How well do first-principles methods describe Rb2UO4 (I4/mmm)?

### Lattice constant c
| source | value | notes |
|---|---|---|
| HSE | 13.94 Å | calculated |
| r²SCAN | 13.94 Å | calculated |
| GGA-PBEsol | 13.9 Å | calculated |
| experiment | 13.85 Å | tetragonal |
| experiment | 13.83 Å | K2MgF4 type |

### Lattice constant a
| source | value | notes |
|---|---|---|
| GGA-PBEsol | 4.331 Å | calculated |
| r²SCAN | 4.363 Å | calculated |
| HSE | 4.359 Å | calculated |
| experiment | 4.345 Å | K2MgF4 type |

### Formation energy
| source | value | notes |
|---|---|---|
| revTPSS | -2.606 eV/atom | calculated |
| HSE | -2.765 eV/atom | calculated |
| GGA-PBEsol | -2.656 eV/atom | calculated |
| r2SCAN+rVV10 | -2.872 eV/atom | calculated |
| SevenNet-0 (machine-learned potential) | -2.701 eV/atom | calculated |
| r²SCAN | -2.842 eV/atom | calculated |
| GGA-PBE | -2.631 eV/atom | calculated |
| r2SCAN+U | -2.81 eV/atom | calculated |
| experiment | -452 kcal/mol, or -2.8001 eV/atom | formation enthalpy, 298 K, solution-reaction calorimetry |
| experiment | -1923 kJ/mol, or -2.847 eV/atom | formation enthalpy, 298.15 K, solution calorimetry |
| experiment | -1922.7 kJ/mol, or -2.8468 eV/atom | formation enthalpy, 298.15 K, solution calorimetry |